Calculated properties

Measurements on CdI2 (P63mc) find a band gap of 3.2 eV (an indirect gap, at an unstated temperature, by optical absorption, on a single crystal). We ran r²SCAN+rVV10 on 6H-CdI2 in P3m1 and found that its computed Eg is 2.67 eV.
We ran r²SCAN+DMFT at 600 K with a fixed double counting on La2FeGa6 in Fm-3m (double counting: fixed, bands: r2scan, kelvin: 600) and found that its magnetic-ion character at the poorer band edge in DMFT, set to 0 if gapless or if a wide band determines the gap is 0.00 %.